Calculated properties

* TlF (P4/nmm, no. 129), scheme: MBD-FI, parts: layers: PBE+MBD-FI V<sub>atom</sub> (PBE+MBD-FI) 21.51 Å3/atom, energy of exfoliation from PBE with the MBD-FI many-body dispersion correction 12.9 meV/Å² [experimental value: volume = 21.91 Å³/atom (diffraction)]